With MACE-MPA-0 (machine-learned potential), we obtain for Pb₂SnS₂Te (P3̄m1) a lowest optical phonon at the zone centre (negative if imaginary) of -33.26 cm⁻¹.

With DFT (r2SCAN), we obtain for Rb2CdGeCl6 (Fm-3m) a r2SCAN gap without the coupling of 2.08 eV.

With r2SCAN+rVV10, we obtain for C₁₈H₂₀N₂O₄S₂ (P1̄) a field gradient Vzz (N) of -8.96 ×10²¹ V/m², a field gradient's asymmetry (N) of 0.28, a quadrupole coupling size (N) of 4.43 MHz, a highest NQR line (N) of 3.63 MHz, a field gradient Vzz (S) of -1.52 ×10²¹ V/m² and a field gradient's asymmetry (S) of 0.15.

With DFT (PBEsol), we obtain for LiBiO₂ (C2/c) a volume of 15.0 Å³ per atom. Experimentally, LiBiO2 (Ibam) has a volume of 14.51 Å³/atom (diffraction).

Calculations on ScPdPtCu (I-4m2) with DFT (r2SCAN) yield a states at Fermi level with spin-orbit coupling of 0.27 per eV per atom.

Calculations on HfZr₂Se₆ (P3̄1m) with r2SCAN+rVV10 yield a density of 6.04 g/cm³, an energy above competing phases of 0 meV/atom and a cohesive energy of 5.43 eV/atom.

With DFT (PBEsol), we obtain for CaHe₂ZrF₆ (Fm3̄m) a lowest optical phonon at the zone centre (negative if imaginary) of 50.85 cm⁻¹, a mean electronic relative permittivity of 2.030, a long-wavelength refractive index (mean over directions) of 1.425 and a birefringence (extraordinary less ordinary index) of 0.000.

With DFT (r2SCAN), we obtain for Ti₂As (I4/mmm) a volume of 15.9 Å³ per atom.

With DFT (r2SCAN), we obtain for LiInF₄ (Pbcn) an electron Frohlich coupling of 4.03, an electron polaron binding of 215 meV, an electron polaron mass of 1.5 m_e and a mean longitudinal polar phonon of 50 meV.

Calculations on SrPbCu₂As₂ (P3̄m1) with SCAN (remark: doubtful: it includes the strain energy of another functional's geometry) yield a formation energy of -0.44 eV per atom.

With r2SCAN with spin–orbit coupling, we obtain for NaTh₂P₃ (Immm) a valence spin splitting of 0.00 meV, a valence spin splitting coefficient α of 0.00 eV Å, a conduction spin splitting of 0.00 meV and a conduction spin splitting coefficient α of 0.00 eV Å.

With DFT (r2SCAN), we obtain for cubic Laves phase CeOs₂ a colour CIELAB (L*) of 81, a colour CIELAB (a*) of -1, a colour CIELAB (b*) of -2 and a colour CIELAB (C*) of 2.

Calculations on TaFeGe(101̄0) surface (P6̄2m) (10.7 Å thin film) with DFT (r2SCAN) yield a magnetic moment of 0.75 μB per atom.

Calculations on the (100) surface of Cd2Sn2Sb3As (C2) (ending in half a plane of Sb over CdSn) with r2SCAN+rVV10 yield an outer atoms move out from slab middle (Sb) of 0.11 Å.

With r2SCAN+rVV10 with HSE06 band edges, we obtain for Pnma YCuS2(100) on P-4m2 HgCdTe2(001) [zincblende (100)] a valence offset (film less substrate) of -1.25 eV and a conduction offset (film less substrate) of 0.97 eV.

Calculations on Ni₆GaSn (P4/mmm) with DFT (r2SCAN) yield a states at the Fermi level per eV per atom of its element (Ni 3d) of 0.45, a states at the Fermi level per eV per atom of its element (Ga 4s) of 0.069, a states at the Fermi level per eV per atom of its element (Ga 4p) of 0.13, a states at the Fermi level per eV per atom of its element (Sn 5s) of 0.11 and a states at the Fermi level per eV per atom of its element (Sn 5p) of 0.15.

Calculations on the (100) surface of Ba2Si3O8 (P21/c) (12.4 Å film) with PBEsol+D3(BJ) (remark: doubtful: it includes the strain energy of another functional's geometry) yield a surface energy of 0.84 J/m².

With HSE06 with spin–orbit coupling, we obtain for p-type transport in C₄H₅AgN₄S₂ (P1̄) a Seebeck coefficient at 600 K (doping 1e+18 per cm³) of 715 μV/K, a Seebeck coefficient at 600 K (doping 1e+19 per cm³) of 516 μV/K, a Seebeck coefficient at 600 K (doping 1e+20 per cm³) of 317 μV/K and a Seebeck coefficient at 600 K (doping 1e+21 per cm³) of 109 μV/K.

With DFT (r2SCAN), we obtain for monoclinic RhBi₂(010) surface (outermost layer Bi, subsurface Rh) a tensile surface stress averaged over directions of 0.1 N/m.

With phonons alone in r2SCAN, at 300 K, we obtain for Hf₂O (P3̄1m) a mean free path of electrons at 300 K in r2SCAN of 9.3 nm.

With DFT (PBEsol), we obtain for AlBN₂ (Pmn2₁) (under biaxial strain of -0.5% in the (001) plane) a lowest optical phonon at the zone centre (negative if imaginary) of 276.7 cm⁻¹, a mean lattice thermal conductivity at 300 K of 84.75 W/(m K) and a mean lattice thermal conductivity at 300 K with a single isotope of each element of 86.82 W/(m K).

Calculations on KMgCl₃·6H₂O (C2/c) with DFT (r2SCAN) yield an electrons per atom (filled shells, Cl 3p) of 5.7 and a band centre from the valence band top (filled shells, Cl 3p) of -0.21 eV.

With DFT (r2SCAN), we obtain for MnRh₂Se₄ (Fd3̄m) a rms displacement along one axis at 0 K (Mn) of 0.046 Å, a rms displacement along one axis at 0 K (Rh) of 0.033 Å and a rms displacement along one axis at 0 K (Se) of 0.038 Å.

Calculations on a film of LaPb₃(100) on Zr₃GeO₈(001) with r2SCAN+rVV10 (remark: this method failed a lab check: work of separation) yield a work of separation of 2.06 J/m².

Calculations on CaF₂ (calcium fluoride) (P4₂/mnm) with DFT (r2SCAN) yield an electron density of states mass of 0.61 m_e, an effective density of conduction states at 300 K of 1.2e+19 per cm³, a distance to the next conduction band of 1.77 eV, a hole mass of 5.2 m_e, a hole density of states mass of 4.9 m_e and an effective density of valence states at 300 K of 2.7e+20 per cm³.

Calculations on Zr₂CuAl (I4/mmm) with DFT (PBEsol) yield a formation energy of -0.27 eV per atom.

With r2SCAN+rVV10, we obtain for Cs7AsTe2 (Cm) a volume of 51.2 Å³ per atom.

With hybrid DFT (HSE06), we obtain for electrons in PrSF (P4/nmm) a highest power factor over relaxation time (300 K) of 3.0 ×10¹⁰ W/(m K² s), a highest power factor over relaxation time (600 K) of 8.5 ×10¹⁰ W/(m K² s) and a highest power factor over relaxation time (900 K) of 15 ×10¹⁰ W/(m K² s).

Calculations on KTaH₂Cl₈ (P1̄) with r2SCAN+rVV10 yield an electrons per atom (filled shells, K 3p) of 6.0, a band centre from the valence band top (filled shells, K 3p) of -11.39 eV, an electrons per atom (filled shells, Ta 5d) of 3.2, an electrons per atom (filled shells, H 1s) of 0.4, a band centre from the valence band top (filled shells, H 1s) of -4.86 eV and an electrons per atom (filled shells, Cl 3p) of 5.4.

With DFT (r2SCAN), we obtain for Ca2AuN (R-3m) an electron effective mass of 0.17 electron masses.

Calculations on conduction electrons in RbZn₂(BO₃)Cl₂ (R32) with r2SCAN with spin–orbit coupling yield a highest power factor over relaxation time (300 K) of 2.9 ×10¹⁰ W/(m K² s), a highest power factor over relaxation time (600 K) of 7.9 ×10¹⁰ W/(m K² s) and a highest power factor over relaxation time (900 K) of 14 ×10¹⁰ W/(m K² s).

With r2SCAN+rVV10, we obtain for Tl₂RhBr₆ (Fm3̄m) a mean Bader basin volume (Tl) of 29.8 Å³, a mean Bader basin volume (Rh) of 13.9 Å³ and a mean Bader basin volume (Br) of 30.5 Å³.